Calculated properties

Compound	Space group	Case	measured	Theory	Remark	Result
NiMgCuO₃	No. 8	start: HSE06	-	G0W0 from HSE06	-	minimum spin-conserving direct band gap (HSE06+G0W0) 3.75 eV; valence band edge spin splitting (HSE06+G0W0) 0.17 eV
Ga₄Zn₃PdSr₂	No. 115	(001)-oriented surface, Ga termination above PdZn	-	r²SCAN	-	E_vac − EF 4.3 eV
Si7C5	Pm	-	-	vdW-DF3-opt2	-	DOS within ~0.4 eV of EF 0.163 states/eV per atom
AuCuPtTi	No. 119	-	-	r²SCAN	-	ε1 at 633 nm 11; imaginary relative permittivity (2nk) at 633 nm 28
NpGaIn₂Br₆	No. 146	-	-	r2SCAN+rVV10	-	volume magnetization μ0M 0.13 T
chalcopyrite copper indium sulfide	No. 122	point defect Zr_Cu, on 1 of 8 sublattice sites	undoped CuInS2 (I-42d): band gap 1.5 eV (optical absorption and thermoreflectance)	GAM	doubtful: the moment doesn't fit the electron count, so bands are partly filled on this k-mesh	calculated largest gap near EF 0.387 eV; calculated E_LUMO − E_HOMO 0.000 eV
Ga₂CuPd₆	No. 136	-	-	r²SCAN	-	heat of formation -0.5 eV/atom
NbIBrCl₂	No. 71	-	-	r2SCAN+rVV10	-	m*h,a 6.0 m₀; effective hole mass along the crystallographic c axis 49 m₀
Y₈PTe₄Se₃	No. 166	point defect Heᵢ⁰, 32 atoms/cell	-	r2SCAN+SOC	-	DOS within ~0.4 eV of EF 0.389 states/eV per atom
Cu5Si	P-62m	-3% uniaxial strain along [11-20], other dimensions held	-	GGA-PBEsol	-	lowest optical phonon frequency at Γ (imaginary shown as negative) 118.2 cm⁻¹
YRbO₂	No. 166	-	-	r²SCAN	-	minimum Y–O interatomic distance 2.31 Å; minimum Rb–O interatomic distance 2.91 Å
C15H7N3S2	P21/m	-	-	r2SCAN+rVV10	-	energy above hull (E_hull) 361 meV per atom; cohesive energy 5.43 eV/atom; density ρ 1.48 g/cm^3
Ga2AlN2P	P3m1	In substituting for Ga (next to 4 N), 1 in 8	-	HSE	doubtful: it includes the strain energy of another functional's geometry	energy of substitution 0.9 eV
Sc₂Se₃O₁₂	No. 14	-	-	HSE	-	calculated minimum direct band gap 6.12 eV; calculated E_gap with SO coupling 6.12 eV
InCd₆Sb₄I₃	No. 119	-	-	Boltzmann equation in r2SCAN+rVV10	-	coherence fraction κC/(κP + κC) at 300 K from r2SCAN BTE calculations 13.00 %; ratio of κL in the most conductive direction to that in the least conductive at 300 K (Boltzmann transport, r²SCAN) 1.75; smallest eigenvalue of the κL tensor at 300 K (r2SCAN-BTE) 0.57 W/mK; average frequency-normalised phonon linewidth at 300 K (Boltzmann transport, r2SCAN) 5.60 %; mean phonon thermal conductivity κph at 300 K calculated using r2SCAN with van der Waals corrections 0.86 W/mK
LaAgSnTe3	P21/m	-	-	r2SCAN+SOC	The undoped crystal's own electrons and holes change the coefficient by 10 μV/K or more up to 10¹⁸ per cm³ at 900 K, and the second set's often at heavier doping and lower temperature too. Those values hang on the gap, and on giving electrons and holes the same relaxation time. r2SCAN usually makes a gap too narrow. HSE06 gives these bands a gap of 1.11 eV	undoped conductivity σ divided by scattering time τ at 600 K 0.00056 ×10¹⁸ per Ω m s; undoped conductivity σ divided by scattering time τ at 900 K 0.020 ×10¹⁸ per Ω m s
SnW₅Ta₆Sb	No. 99	-	-	GGA-PBEsol	-	density ρ 15.91 g/cm^3; formation energy ΔEcp relative to the most competing phases 65 meV per atom; DOS at the Fermi level 0.59 per eV per atom
Co₃MoTi₄	No. 123	-	-	r²SCAN	-	Mo-site Vzz 4.72 ×10²¹ V/m²; Mo quadrupolar asymmetry parameter ηQ 0.00; abs(CQ) for Mo 2.51 MHz; highest zero-field quadrupole resonance frequency of the Mo nuclei 0.753 MHz
RhNiMg₄La₂	No. 38	-	-	r²SCAN	-	PDOS(EF) of lanthanum 5d orbitals per eV per atom of La 1.08; PDOS(EF) of lanthanum 4f orbitals per eV per atom of La 0.11; PDOS(EF) of nickel 3d orbitals per eV per atom of Ni 0.40; PDOS(EF) of rhodium 4d orbitals per eV per atom of Rh 0.34
NbCuK₂Se₄	No. 70	-	-	HSEsol	-	magnetic moment 0.0 μB/atom
Co₄Cr₃Ge₂	No. 164	-	-	PET-OMat-S (machine-learned potential)	-	lowest optical phonon frequency at Γ (imaginary shown as negative) 108.5 cm⁻¹
Co₃Cs₂Sb₃	No. 193	-	-	r2SCAN+rVV10	-	heat of formation 0.1 eV/atom
OsNpSi	No. 62	-	-	r²SCAN	-	resistivity × MFP, worst axis 98.1 ×10⁻¹⁶ Ω m²
ordered Mg₀.₇₅Zn₀.₂₅O	No. 221	biaxial ε∥ = +2%, (001) plane	-	PET-MAD-S 1.6 (machine-learned potential)	-	average volume per atom 10 Å³/atom
C8HN4O2Rb	P21/c	-	-	r2SCAN+rVV10	-	abs(CQ) for H 0.232 MHz; highest zero-field quadrupole resonance frequency of the H nuclei 0.182 MHz
marcasite-type ruthenium diarsenide	No. 58	uniaxial strain ε = +1% along [001]	-	r²SCAN	-	strain energy per atom 1.122 meV per atom; uniaxial tensile stress (negative in compression) 2.221 GPa
Ga₃Ni₂La	No. 63	-	-	r²SCAN	-	heat of formation -0.6 eV/atom
Au₂Ir₄Sc₅K	No. 123	(001)-oriented surface	-	r²SCAN	-	E_vac − EF 2.4 eV
ordered Hg₀.₂Zn₀.₈Te	No. 119	-	-	HSE	without LO-TO splitting	highest optical phonon frequency at Γ 195 cm⁻¹
YSc3Al4	Pmma	-	-	r²SCAN	-	⟨V_Bader⟩(Y) 17.2 Å3; ⟨V_Bader⟩(Sc) 13.0 Å3; ⟨V_Bader⟩(Al) 26.5 Å3
Bi₂PtFeZr₂	No. 122	600 K	-	r²SCAN	-	a-axis phonon thermal conductivity κph 3.5 W/mK; lattice thermal conductivity along the b axis 3.5 W/mK; κL along c 3.2 W/mK
RhCaP	No. 109	-	-	optB88-vdW	-	heat of formation -1.1 eV/atom